DFT results

Q: What does r2SCAN give for Ca2Rh3PtGe4 (space group P-4m2, no. 115)?
A: The Rh 4d orbital occupancy per atom is 8.5, the centroid of the occupied Rh 4d PDOS (EF = 0) is -2.88 eV, the Pt 5d orbital occupancy per atom is 9.0, the centroid of the occupied Pt 5d PDOS (EF = 0) is -4.17 eV, the Ge 4s orbital occupancy per atom is 1.5 and the centroid of the occupied Ge 4s PDOS (EF = 0) is -9.29 eV.

Task: estimate the r2SCAN result for LaMgCo2Ge2 (space group P4mm, no. 99).
Answer: compression modulus 78 GPa

Task: estimate the r2SCAN result for orthorhombic zinc monoantimonide.
Answer: average on-site IFC (Zn) 67 N/m and average on-site IFC (Sb) 122 N/m

Q: What does r²SCAN shifted to the HSE06 gap give for Cu3TeS3Br (space group R3m, no. 160)?
A: The static index of refraction (electronic only) is 2.86, the high-frequency relative permittivity is 8.18, the index of refraction at 589 nm is 3.45, the Δn (long-wavelength limit) is 0.199, the refractive-index anisotropy at 589 nm is 0.469 and the threshold energy for direct absorption of 1 per micrometer is 2.00 eV.

Task: estimate the r2SCAN result for Hf3(BO3)4 (space group I-43d, no. 220).
Answer: energy gain upon hole self-trapping 0.89 eV and hole polaron level depth (ε_pol − E_VBM) 2.44 eV

Task: estimate the strained cells' levels (r²SCAN, without spin-orbit coupling) result for Sc3InS6 (space group R3).
Answer: valence-band deformation potential 2.2 eV

Task: estimate the r2SCAN result for Na3Rh3GeO8 (space group R-3m, no. 166).
Answer: formation energy relative to the convex hull 1 meV per atom, E_coh 4.54 eV per atom and density 5.66 g/cm³

Q: What does r²SCAN+U give for cobalt(III) phosphate (CoPO4) (space group Cmcm, no. 63)?
A: The enthalpy of formation is -1.94 eV per atom.

Q: What does r2SCAN give for Hf2Mo3Si4 (space group P21/c, no. 14)?
A: The volume-normalized absorption cross section of a small nanosphere in water (400–700 nm) is 14 μm²/μm³ and the volume-normalized absorption cross section of a small nanosphere in water (700–1350 nm) is 5.0 μm²/μm³.

Task: estimate the r2SCAN result for InAl2As2P (space group Pm, no. 6).
Answer: mean P-site bond distance (CN = 4) 2.472 Å

Q: What does r2SCAN give for CaMo2Ge2C (space group P4/mmm, no. 123)?
A: The mean atoms-in-molecules (AIM) charge on Ca is 1.43 e, the mean atoms-in-molecules (AIM) charge on Mo is 0.73 e, the mean atoms-in-molecules (AIM) charge on Ge is -0.71 e and the mean atoms-in-molecules (AIM) charge on C is -1.48 e.

Q: What does LDA give for IrRh2Pt (space group I-4m2, no. 119)?
A: The lowest zone-centre optic mode frequency (negative when imaginary) is 153.8 cm^-1.

In the lab, Co2B (I4/mcm) shows a net moment of 0.54 μB/atom (at a low temperature, by magnetometry, on a single crystal).
Task: estimate the WC result for dicobalt boride (Co2B) (space group I4/mcm, no. 140).
Answer: net spin moment 0.64 μB/atom

Q: What does r2SCAN give for Cs2Ag(CO3)2 (space group C2/m, no. 12)?
A: The formation energy relative to the convex hull is 0.0 meV per atom, the E_coh is 4.81 eV per atom and the density is 4.10 g/cm³.

Task: estimate the r²SCAN+U result for FrMnFeF6 (space group Imma, no. 74).
Answer: net spin moment 0.00 μB/atom

Q: What does PBEsol give for Na2CuSnCl6 (space group R3, no. 146)?
A: The compression modulus is 35 GPa.

Task: estimate the r2SCAN result for RbCrS2 (space group R-3m, no. 166).
Answer: n-type DOS effective mass 1.3 m_0, effective density of states for electrons at T = 300 K 3.9e+19 per cm³, energy difference from the first conduction band to the next with the same spin 0.58 eV, ΔE from CBM to opposite-spin CBM 0.25 eV, effective mass of holes 2.2 m_0 and density of states effective mass of holes 4.8 m_0

Task: estimate the r2SCAN result for Sc3AlO (space group Pm-3m, no. 221).
Answer: stiffness coefficient c11 195 GPa, stiffness coefficient c12 66.8 GPa and stiffness coefficient c44 75.1 GPa

Q: What does r²SCAN+rVV10 give for amorphous Zr55Si37La8 oxide (remark: a learned potential made the glass)?
A: The glass-limit thermal conductivity at 300 K from Cahill's formula is 1.0 W/mK, the Cahill-Pohl minimum thermal conductivity at high temperature is 1.2 W/mK, the longitudinal sound velocity vl is 5.60 km/s and the transverse speed of sound is 2.98 km/s.

Task: estimate the r²SCAN with HSE06 band edges result for O on As's site in CuPt-ordered Ga2AsP (space group R3m) (remark: further charges may be stable).
Answer: transition level ε(1+/1-) measured from the VBM 1.01 eV and transition level ε(1+/1-) measured down from the CBM 0.84 eV

Task: estimate the r2SCAN result for TiNb2C3 (space group Immm, no. 71).
Answer: superconducting gap variation across the Fermi surface (r2SCAN, SOC-corrected where applicable) 35 %, intrinsic London penetration depth from r²SCAN, with any correction for spin-orbit coupling 41 nm, clean-limit coherence length (r2SCAN, with any SOC correction) 79 nm, electron–phonon coupling constant times mean square phonon energy (r2SCAN, including any spin–orbit correction) 1324 meV² and ωln 33.6 meV

Q: What does r²SCAN+rVV10 give for a MnBi(10-10)/Cd(10-11) junction?
A: The ideal work of separation is 1.18 J/m2, the minimum atom–atom distance between film and substrate is 2.88 Å and the contact potential difference Φ(MnBi) − Φ(Cd) is 0.29 eV.

Q: What does r²SCAN+rVV10 give for Ni2PtB3 (space group C2/m, no. 12)?
A: The volume is 9.6 Å3/atom.

Task: estimate the PBEsol result for Hf6NO (space group R-3, no. 148).
Answer: enthalpy of formation -1.22 eV per atom